Compound  Symmetry  Case  Functional  Remark  Result  experiment
orthorhombic ThSrBr6  Pmma  conduction electrons  HSE06+SOC  -  absolute Seebeck coefficient S(T = 900 K) at doping level N = 1e+18 cm⁻³ -700 uV/K; absolute Seebeck coefficient S(T = 900 K) at doping level N = 1e+19 cm⁻³ -501 uV/K; absolute Seebeck coefficient S(T = 900 K) at doping level N = 1e+20 cm⁻³ -304 uV/K; absolute Seebeck coefficient S(T = 900 K) at doping level N = 1e+21 cm⁻³ -116 uV/K  -
Sr3CaLi2  P4/mmm  -  WC  -  density of states N(E) averaged over approximately E_F ± 0.2 eV 0.950 states/eV per atom  -
monoclinic SnBiBS4  P21  p-type conduction  HSE06+SOC  -  absolute Seebeck coefficient S(T = 900 K) at doping level N = 1e+18 cm⁻³ 679 uV/K; absolute Seebeck coefficient S(T = 900 K) at doping level N = 1e+19 cm⁻³ 480 uV/K; absolute Seebeck coefficient S(T = 900 K) at doping level N = 1e+20 cm⁻³ 283 uV/K; absolute Seebeck coefficient S(T = 900 K) at doping level N = 1e+21 cm⁻³ 97 uV/K  -
BaAu10In  Pmmm  -  DFT (r2SCAN)  -  imaginary part of the interband dielectric function at 0.5 eV 76; imaginary part of the interband dielectric function at 0.75 eV 59; imaginary part of the interband dielectric function at 1 eV 41; imaginary part of the interband dielectric function at 1.25 eV 26; imaginary part of the interband dielectric function at 1.5 eV 19; imaginary part of the interband dielectric function at 2 eV 12  -
cubic MoLuRa2O6  Fm-3m  -  DFT-PBEsol  -  compression modulus 154 GPa  -
CaY2Rh2  P4/mbm  -  DFT (r2SCAN)  -  volume per atom 22.9 Å3/atom  -
(01-18) rhombohedral V4C3H surface  R-3m  -  DFT (r2SCAN)  -  γ_surf 1.96 J m-2  -
Ag2Mg2SeO6  C2/m  -  r2SCAN+SOC  -  SOC-induced valence-band spin splitting 0.00 meV; valence-band spin-splitting strength α_v 0.00 eV Å; spin splitting Δ_CB 0.00 meV; coefficient α of the linear-in-k spin splitting in the conduction band 0.00 eV Å  -
4H-ZnS  P63mc  under biaxial strain of +1.2% in the (0001) plane  Stillinger-Weber (force field)  -  volume per atom 20.0 Å3/atom  unstrained ZnS (4-layer polytype, P63mc): volume 19.81 Å³/atom (diffraction)
monoclinic ordered IrGe0.5Si0.5  P21/m  -  DFT (r2SCAN)  -  volume-normalized absorption cross section of a small nanosphere in water (400–700 nm) 9.4 μm²/μm³; volume-normalized absorption cross section of a small nanosphere in water (700–1350 nm) 8.0 μm²/μm³  -
Ca2W3O8  Cm  at 600 K  r2SCAN+U  -  median mean free path of heat carriers 30 nm; median group speed of heat-conducting phonon modes 3.0 km s⁻¹; thermal-conductivity-weighted median phonon lifetime 8.7 ps  -
hexagonal Sc10As3Se3  P-62m  -  DFT (r2SCAN)  -  d ln μ/d ln V of the magnetic moment μ 1.59; bulk modulus (K) 90.5 GPa  -
NbRhP  Pnma  (210) surface, ending in P over Nb  DFT (r2SCAN)  -  isotropic surface stress f (tensile positive) 2.4 N/m  -
monoclinic VCuRb2I6  C2  -  r2SCAN+U+rVV10  -  energy separation between the spin-up and spin-down valence band maxima 0.08 eV; onset of opposite-spin states above the bottom of the conduction band 1.61 eV  -
Er2Si2O7  C2/m  -  DFT (r2SCAN)  -  K/μ 2.34; longitudinal speed of sound 6.44 km s⁻¹; v_t 3.36 km s⁻¹; Debye sound velocity v_D 3.76 km s⁻¹; Debye temperature 480 K; glass limit of κ_lat 1.3 W m⁻¹ K⁻¹  -
Pd2Al5  C2/c  -  DFT (r2SCAN)  -  real permittivity ε′ at 633 nm 1.0; imaginary dielectric function ε_2(633 nm) 27  -
RbK3Au2Bi2  Pm  -  hybrid DFT (HSE06)  -  calculated direct band gap 1.50 eV; calculated band-gap energy (incl. SOC) 1.18 eV; calculated lowest direct energy gap with spin–orbit effects 1.45 eV  -
tetragonal AlAgGeO4  I-4  -  HISS  -  calculated band gap 4.40 eV  -
trigonal Au3CsS2  P-3m1  -  r2SCAN+rVV10  -  effective hole mass parallel to the ab plane 0.45 m_e; c-axis hole effective mass 1.4 m_e  -
monoclinic MgSr2TeO6  C2/m  -  DFT (r2SCAN)  -  energy above hull (E_hull) 0.0 meV/atom; E_coh 5.01 eV per atom; crystal density 5.65 g/cm3; ΔE_f with SOC -2.541 eV per atom  -
orthorhombic ordered AlP0.5As0.25Sb0.25  Amm2  -  hybrid DFT (HSE06)  -  calculated band gap 1.09 eV  -
parkerite-type Bi2Ni3Se2  -  -  DFT (r2SCAN)  -  Bader volume averaged over Ni sites 12.9 Å³; Bader volume averaged over Bi sites 25.2 Å³; Bader volume averaged over Se sites 23.8 Å³  -
monoclinic HgSb2S4  C2/m  -  DFT-PBEsol  doubtful  orientationally averaged effective hole mass (harmonic average) 0.513 m_e  -
(11-20) rhombohedral Al4CuNi2 surface  R-3m  film 6.1 angstroms in thickness  DFT-PBEsol  -  vacuum work function 4.70 eV  -